We ran r2SCAN with the coupling to phonons on monoclinic Ti8C2N3 (C2/m, monoclinic) and found that its r2SCAN electronic specific heat coefficient γ, including any spin-orbit correction is 21.27 mJ/(mol K²).
We ran optB88-vdW on orthorhombic Fe3PtMn2 (Cmmm, orthorhombic) (fixed Fe3PtPd2 cell) and found that its net magnetic moment μ is 2.4 μB per atom.
We ran r2SCAN shifted to the HSE06 gap on monoclinic SrYCuS3 (P21/m, monoclinic) and found that its static index of refraction (electronic only) is 2.36, its ion-clamped dielectric constant is 5.56, its refractive index at 589 nm is 2.51, its long-wavelength Δn is 0.097, its birefringence Δn at 589 nm is 0.156 and its optical absorption edge at 1 μm⁻¹ (direct transitions only) is 2.58 eV.
When tetragonal SrCa2ZnN (P4/mmm, tetragonal) is calculated with r2SCAN+rVV10, the solar absorptivity of the opaque material is 61 %, the visible light transmittance of a 10 nm film is 56 %, the bandwidth of hyperbolic dispersion is 0.00 eV and the average interband dielectric loss factor ε″ over the 800–2500 nm band is 20.
We ran r2SCAN on monoclinic EuSnI4 (P2/m, monoclinic) and found that its formation energy from the elements is -1.2 eV/atom.
We ran r2SCAN on cubic CrMnRuGe (F-43m, cubic) and found that its atomic volume is 13 Å³/atom.
When cubic ordered Al0.75Ga0.25N (Pm-3m, cubic) is calculated with PBEsol, the atomic volume is 9 Å³/atom.
When Li at the Ca position in monoclinic calcium pyrovanadate (C2/m, monoclinic) (under the most favorable growth conditions for the defect) is calculated with r2SCAN with HSE06 band edges, the formation energy (charge +1, Fermi level at VBM) is 3.04 eV, the formation energy (charge 0, Fermi level at VBM) is 2.37 eV and the formation energy (charge -1, Fermi level at VBM) is 3.43 eV.
When holes in SrAl2Si2 (P-3m1) is calculated with r2SCAN + spin-orbit coupling (remark: The undoped crystal's own electrons and holes change the coefficient by 10 μV/K or more up to 10²⁰ per cm³ at 300 K, up to 10²⁰ at 600 K and up to 10²¹ at 900 K, and the second set's often at heavier doping and lower temperature too. Those values, of which some even have their sign reversed, hang on the overlap, and on giving electrons and holes the same relaxation time. r2SCAN can close a real gap. HSE06 gives these bands no gap), the S at carrier concentration 1e+18 cm⁻³ and T = 600 K is -51 uV/K, the S at carrier concentration 1e+19 cm⁻³ and T = 600 K is -50 uV/K, the S at carrier concentration 1e+20 cm⁻³ and T = 600 K is -35 uV/K and the S at carrier concentration 1e+21 cm⁻³ and T = 600 K is 62 uV/K.
We ran r2SCAN on cubic Ti6PtGa (Pm-3, cubic) and found that its formation energy from the elements is -0.5 eV/atom.
We ran HSE06 on hexagonal TbAuSn (P63mc, hexagonal) and found that its 300 K thermoelectric power (TEP) without doping is -14 uV/K, its 600 K thermoelectric power (TEP) without doping is -20 uV/K and its 900 K thermoelectric power (TEP) without doping is -19 uV/K.
We ran the study of adsorption in HSE06+D4 (starting from r2SCAN's structures) on the (112) facet of orthorhombic potassium sulfocyanide (Pbcm, orthorhombic) and found that its HSE06-D4 Ead of H is 1.40 eV.
When triclinic C15H14Cl2FNO3 (P-1, triclinic) is calculated with r2SCAN + spin-orbit coupling, the spin splitting of the valence band is 0.00 meV, the valence-band spin-splitting constant is 0.00 eV Å, the SOC-induced conduction-band spin splitting is 0.00 meV and the linear spin-splitting coefficient of the conduction band is 0.00 eV Å.
We ran r2SCAN with HSE06 band edges on Zn at the Zr position in monoclinic zirconium(IV) oxide (P21/c, monoclinic) (under the most favorable growth conditions for the defect) (remark: further charges may be stable) and found that its energy of defect formation with the Fermi level at the gap centre is 1.04 eV.
When Y3RuNi2 (P4/mmm) is calculated with MACE-MPA-0 (machine-learned potential), the minimum optical phonon frequency ω_min at the Γ point (imaginary modes negative) is 56.23 1/cm.
When tetragonal Hf2MnPd (P4/mmm, tetragonal) is calculated with r2SCAN, the Hf-site Vzz is 2.60 ×10²¹ V/m², the EFG asymmetry (Hf) is 0.00, the modulus of the hafnium nuclear quadrupole coupling e²Qq/h is 212 MHz, the highest-frequency Hf NQR line is 45.5 MHz, the Mn-site Vzz is 2.33 ×10²¹ V/m² and the EFG asymmetry (Mn) is 0.00.
We ran PBEsol on IrAgCu2 (P4/mmm) (at 2.5 GPa) (remark: without LO-TO splitting) and found that its highest optical phonon frequency at Γ is 238 1/cm.
We ran r2SCAN+U on monoclinic CaCrP2O7 (P21/c, monoclinic) and found that its atomic volume is 12 Å³/atom. When CaCrP2O7 (P-1) is measured, the volume is 11.85 Å³/atom (diffraction).
When monoclinic TiNiCu2 (P21/m, monoclinic) is calculated with PBEsol, the bulk modulus B is 168 GPa.
We ran r2SCAN on tetragonal Ni3Pt2Au (P4/mmm, tetragonal) and found that its net magnetic moment μ is 0.5 μB per atom.
We ran vdW-DF3-opt1 on a (100) film of RuRh4Pt4 (about 8 Å thick (on the ordered crystal's own axes)) and found that its DOS near EF (about ±0.2 eV) is 1.530 states/eV per atom.
When the (211) facet of orthorhombic YCdScTe4 (Imma, orthorhombic) is calculated with r2SCAN+rVV10, the specific surface energy is 0.6 J/m².
When monoclinic PaSbS4 (C2/m, monoclinic) is calculated with r2SCAN+rVV10, the conduction-band effective mass is 3.10 m₀.
When tetragonal Pd5GeP (P4/mmm, tetragonal) is calculated with PBEsol (remark: without LO-TO splitting), the highest optical phonon frequency at Γ is 348 1/cm.
When orthorhombic BaCu(SeO3)2 (Pmn21, orthorhombic) is calculated with r2SCAN + spin-orbit coupling, the copper orbital moment m_orb for S ∥ c is 0.028 μB and the m_orb(Cu) for M ∥ a is 0.037 μB.
When tetragonal CsSrBr2Cl (P4/mmm, tetragonal) is calculated with r2SCAN+rVV10, the ΔE_hull is 54 meV/atom, the cohesive energy of the solid is 3.80 eV/atom and the calculated density is 3.51 g/cm^3.
We ran r2SCAN on hexagonal Mg5Zn2Al (P63/mmc, hexagonal) and found that its Zn-site Vzz is -2.19 ×10²¹ V/m², its EFG asymmetry (Zn) is 0.00, its modulus of the zinc nuclear quadrupole coupling e²Qq/h is 6.47 MHz, its highest-frequency Zn NQR line is 1.94 MHz, its Al-site Vzz is -1.41 ×10²¹ V/m² and its EFG asymmetry (Al) is 0.00.
When hexagonal molybdenum(IV) telluride (P-6m2, hexagonal) (+1% (0001) biaxial strain) is calculated with LDA, the elastic strain energy is 2.308 meV/atom and the ⟨σ∥⟩ (tension positive) is 1.448 GPa.
We ran r2SCAN on Pb2Sn2Se2STe (Cm) (+3% biaxial strain in the (001) plane, other dimensions held) and found that its calculated energy gap is 0.7 eV.
When zincblende gallium monophosphide (F-43m, cubic) is calculated with r2SCAN+D4, the formation energy from the elements is -0.5 eV/atom. Experimentally, it has a formation enthalpy of -102.5 kJ/mol, or -0.5312 eV/atom (cubic, 298 K).
We ran r2SCAN+rVV10 on cubic mercury polonide (Fm-3m, cubic) and found that its elastic shear modulus is 16.7 GPa, its Young's modulus is 45.5 GPa, its Poisson ratio is 0.36, its calculated density is 11.4 g/cm^3, its incompressibility K is 54.0 GPa and its elastic anisotropy (universal index) is 1.1. Experimentally, it has a density of 11.1 g/cm³ (halite type).
When valence-band holes in gittinsite (CaZrSi2O7) is calculated with HSE06 + spin-orbit coupling, the S at carrier concentration 1e+18 cm⁻³ and T = 900 K is 833 uV/K, the S at carrier concentration 1e+19 cm⁻³ and T = 900 K is 635 uV/K, the S at carrier concentration 1e+20 cm⁻³ and T = 900 K is 437 uV/K and the S at carrier concentration 1e+21 cm⁻³ and T = 900 K is 240 uV/K.